Calculated properties

SrAl2P2 (P63/mmc) | r2SCAN+D3(BJ) | energy of formation: -0.86 eV per atom
K3V5O14 (P31m) | r2SCAN | electron density of states mass: 5.8 m_e | effective density of conduction states at 300 K: 3.5e+20 per cm³ | distance to the next conduction band: 0.00 eV | hole mass: 4.3 m_e | hole density of states mass: 11 m_e | effective density of valence states at 300 K: 9.2e+20 per cm³
monoclinic Li2SO4 | r2SCAN | bulk modulus: 41 GPa [measured: Li2SO4 (fcc, Fm-3m): bulk modulus = 19.7 GPa (single crystal, 920 K, from elastic constants, Brillouin scattering)]
Fe2Pd2Ni3 (No. 12) | PBEsol+DMFT | largest lasting moment of a d shell in the paramagnet: 2.593 μB | largest instantaneous moment of a d shell: 2.797 μB
WV3S4Te4 (No. 187) | PBEsol+SOC | net moment: 0.21 μB per atom
Mg5Ga2Sn (I4/mcm) | r2SCAN | states at the Fermi level: 0.37 per eV per atom
Si3GeC2 (No. 36), -0.5% uniaxial strain parallel to [100] | HSE06 | longest distance from C to its first shell of neighbours: 1.943 Å | mean transverse strain: 0.077 %
NaErS2 (R-3m) | r2SCAN (remark: 4f levels left out) | calculated least direct gap: 3.59 eV
NbSbP2O10 (No. 99) | r2SCAN+D3(BJ)-ATM | static permittivity: 11.2
Sc2Zn2Sn (No. 127), (100)-oriented surface, 10.2 Å thick layer | LDA (remark: doubtful: it includes the strain energy of another functional's geometry) | surface energy: 1.46 J/m²
BiSeI (Pnma) | HSE06 (remark: it relaxed far from the starting structure) | calculated least direct gap: 2.30 eV [measured: BiSeI (Pnma): smallest direct gap = 1.39 eV (film, room-temperature photoluminescence peak)]
Cs2NaNF6 (No. 225), pressure: 3 GPa | PBEsol (remark: doubtful) | hole mass (harmonic mean over directions): 6.587 m_e
Rb2TeS2F4 (C2/m) | r2SCAN | mean electronic relative permittivity: 2.716 | long-wavelength refractive index (mean over directions): 1.648
Sr15Pd5O24 (C2) | r2SCAN | mean electron mass: 9.90 electron masses
PdSe2O5 (No. 15) | r2SCAN + SOC (remark: The undoped crystal's own electrons and holes change the coefficient by 10 μV/K or more up to 10¹⁸ per cm³ at 900 K, and the second set's often at heavier doping and lower temperature too. Those values hang on the gap, and on giving electrons and holes the same relaxation time. r2SCAN usually makes a gap too narrow. HSE06 gives these bands a gap of 2.84 eV) | undoped Seebeck coefficient (600 K): -99 μV/K | undoped Seebeck coefficient (900 K): -95 μV/K
CsNbF6 (No. 148) | HSE06 | electronic permittivity: 2.14 | refractive index: 1.46 | birefringence: 0.019 | reflectance below the gap: 0.035 | electronic polarisability: 9.51 Å³ per formula unit